compound & space group & system & method & remark & result & observed \\
\hline
orthorhombic ScAlB4 (scandium aluminum boride) & No. 65 & - & DFT (r2SCAN) & - & ⟨ε_2^inter⟩ (800–2500 nm) 27 & - \\
cubic LiScNiSi (lithium scandium nickel silicide) & No. 216 & - & DFT (r2SCAN) & - & energy above the convex hull 26 meV per atom; atomization energy per atom 4.39 eV per atom; density 4.40 g/cm^3 & - \\
orthorhombic Ba2MnSe3 (barium manganese selenide) & No. 62 & at 300 K & r²SCAN+rVV10 & - & cutoff frequency for 50% of the phonon heat transport in 100 nm grains 47 1/cm; cutoff frequency for 90% of the phonon heat transport in 100 nm grains 100 1/cm & - \\
rhombohedral Sc4CoNi2 intermetallic & No. 166 & - & r²SCAN + spin-orbit coupling & - & nickel orbital moment m_orb for S ∥ a 0.004 Bohr magnetons & - \\
orthorhombic Ca3LaIn2 intermetallic & No. 26 & - & DFT (r2SCAN) & - & ρλ along the worst axis 50.5 ×10⁻¹⁶ Ω m² & - \\
trigonal TmAgP2Se6 & No. 163 & - & r²SCAN+rVV10 & - & shortest P–Se bond length 2.19 angstrom; shortest Tm–Se bond length 2.82 angstrom; shortest Ag–Se bond length 2.90 angstrom & - \\
orthorhombic KLiThSe3 (potassium lithium thorium selenide) & No. 63 & at 300 K & r²SCAN+rVV10 & - & median velocity of phonons carrying heat along the best-conducting direction 1.7 km s⁻¹; median lifetime of phonons carrying heat along the best-conducting direction 8.8 ps & - \\
tetragonal SrSnAs (strontium tin arsenide) & No. 129 & - & r²SCAN+rVV10 & - & CIE 1976 lightness 71; a* 0.00; b* coordinate in CIELAB colour space 13; chroma C* 13 & - \\
cubic ZnBe3Se4 (zinc beryllium selenide) & No. 215 & at 300 K & DFT (r2SCAN) & - & cutoff frequency for 50% of the phonon heat transport in 100 nm grains 95 1/cm; cutoff frequency for 90% of the phonon heat transport in 100 nm grains 177 1/cm & - \\
hexagonal InNbS2 (indium niobium sulfide) & No. 194 & - & DFT (r2SCAN) & metallic, and in good metals electrons carry most of the heat & bulk/shear modulus ratio 1.98; compressional wave velocity 4.16 km s⁻¹; shear sound velocity 2.28 km s⁻¹; mean sound velocity v_m 2.55 km s⁻¹; Θ_D 275 K; theoretical minimum κ_L 0.64 W m⁻¹ K⁻¹ & - \\
rhombohedral Be2AlF7 (beryllium aluminum fluoride) & No. 148 & (0001)-oriented surface & DFT (r2SCAN) & - & surface energy 0.75 J/m2 & - \\
In2ZrF11 & Ibam & - & DFT (r2SCAN) & - & main component V_zz of the EFG tensor at In -6.18 ×10²¹ V/m²; η_Q(In) 0.77; magnitude of the In quadrupole coupling constant 115 MHz; position of the highest-frequency peak in the indium NQR spectrum 18.3 MHz; main component V_zz of the EFG tensor at Zr 6.98 ×10²¹ V/m²; η_Q(Zr) 0.62 & - \\
tetragonal NiCu4 intermetallic & No. 87 & on the lattice of TiCu4 & DFT (PBEsol) & - & lowest ω_opt(Γ) (< 0 if imaginary) 139.7 1/cm & - \\
trigonal ZnMn2O6 (zinc manganese oxide) & No. 162 & at 300 K & r²SCAN+U & metallic, and in good metals electrons carry most of the heat; the lattice part leaves out scattering by electrons, so may be too high & phonon thermal conductivity along the a axis 8.5 W m⁻¹ K⁻¹; κ_ph ∥ b 8.5 W m⁻¹ K⁻¹; phonon thermal conductivity parallel to c 3.8 W m⁻¹ K⁻¹ & - \\
hexagonal LuAuSi (lutetium gold silicide) & No. 187 & - & r²SCAN + spin-orbit coupling & The undoped crystal's own electrons and holes change the coefficient by 10 μV/K or more up to 10²⁰ per cm³ at 300 K, up to 10²⁰ at 600 K and up to 10²¹ at 900 K, and the second set's often at heavier doping and lower temperature too. Those values, of which some even have their sign reversed, hang on the overlap, and on giving electrons and holes the same relaxation time. r2SCAN can close a real gap. HSE06 gives these bands no gap & σ/τ at zero doping and T = 300 K 85 ×10¹⁸ per Ω m s; σ/τ at zero doping and T = 600 K 86 ×10¹⁸ per Ω m s; σ/τ at zero doping and T = 900 K 88 ×10¹⁸ per Ω m s & - \\
orthorhombic antiperovskite Ca3SiO & No. 62 & - & N12 & doubtful & atomic volume 19.7 Å3/atom & volume 20.98 Å³/atom (diffraction) \\
cubic perovskite AgNiF3 & No. 221 & - & r²SCAN+U & - & bulk/shear modulus ratio 2.81; compressional wave velocity 5.02 km s⁻¹; shear sound velocity 2.47 km s⁻¹; mean sound velocity v_m 2.77 km s⁻¹; Θ_D 357 K; theoretical minimum κ_L 1.0 W m⁻¹ K⁻¹ & - \\
monoclinic BeZnSiGeAs4 & No. 5 & C2 order & DFT (r2SCAN) & - & heat of formation -0.25 eV per atom & - \\
monoclinic Na2ZnMn2O6 (sodium zinc manganese oxide) & No. 12 & - & r²SCAN+U & - & shortest Mn–O bond length 1.91 angstrom; shortest Zn–O bond length 2.04 angstrom; shortest Na–O bond length 2.33 angstrom & - \\
largely disordered La3Mo/a-Al2O3 gate stack & - & - & DFT (r2SCAN) & a learned potential made the glass; this method failed its lab check & effective gate work function φ_m,eff 3.320 eV & - \\
orthorhombic CsBrF2 & No. 58 & at 8 GPa & WC & - & calculated minimum direct energy gap 3.314 eV & - \\
tetragonal Cu2HgSiS4 & No. 121 & at 8 GPa & OFR2 & - & calculated electronic band gap 0.72 eV & - \\
monoclinic Y4GaSbTe2 & No. 10 & - & r²SCAN+rVV10 & - & elastic stiffness constant C44 53.3 GPa; elastic stiffness constant C55 50.2 GPa; elastic stiffness constant C66 37.8 GPa; elastic stiffness constant C15 -15.5 GPa; elastic stiffness constant C25 21.3 GPa; elastic stiffness constant C35 0.2 GPa & - \\
orthorhombic LiSrIn2Br5 (lithium strontium indium bromide) & No. 36 & - & r²SCAN+rVV10 & - & magnitude of the Sr quadrupole coupling constant 16.7 MHz; position of the highest-frequency peak in the strontium NQR spectrum 2.76 MHz & - \\
trigonal MgAgCl3 (magnesium silver chloride) & No. 162 & -1.2% biaxial strain in the (11-20) plane & DFT (PBEsol) & - & lowest ω_opt(Γ) (< 0 if imaginary) 30.90 1/cm; direction-averaged optical dielectric constant 3.610; zero-frequency electronic refractive index (directional average) 1.900 & - \\
monoclinic Ca3Al2N4 (calcium aluminum nitride) & No. 15 & Al-on-Ca antisite defect (Al_Ca), site 4e at 0 0.1 0.25 & DD-RSH-CAM & - & ε(+/0) − E_v 3.27 eV; E_c − ε(+/0) 1.22 eV; ε(0/-) − E_v 3.68 eV; E_c − ε(0/-) 0.81 eV & - \\
NaTlBr4 & Cmcm & - & r²SCAN+rVV10 & - & calculated electronic band gap 1.89 eV & - \\
Ba3As14 & P21/c & S on As's site, site 4e at 0.39 0.56 0.82 & r²SCAN+rVV10 with HSE06 band edges & - & number of singly occupied orbitals in the +1 charge state 0.00; number of singly occupied orbitals in the 0 charge state 1; number of singly occupied orbitals in the -1 charge state 0.00 & - \\
Rb3GdSb2O6 & P-3m1 & - & DFT (r2SCAN) & - & electron density-of-states effective mass 1.1 m_e; N_C (300 K) 3e+19 cm⁻³; energy difference from the first conduction band to the next with the same spin 0.85 eV; spin splitting between the conduction band edges 0.03 eV; hole mass 1.1 m_e; hole DOS effective mass 0.66 m_e & - \\
tetragonal Rb2Li2SeTe & No. 99 & - & DFT (r2SCAN) & - & electron effective mass 0.28 m_e & - \\
tetragonal RuZn2 intermetallic & No. 141 & - & DFT (r2SCAN) & - & Ru 4d orbital occupancy per atom 7.9; mean energy of the filled ruthenium 4d states measured from the Fermi level -2.33 eV; Zn 3d orbital occupancy per atom 10; mean energy of the filled zinc 3d states measured from the Fermi level -7.51 eV & - \\
rhombohedral CsZn2CrBr8 (cesium zinc chromium bromide) & No. 148 & - & r²SCAN+U+rVV10 & - & spontaneous magnetization 0.10 T & - \\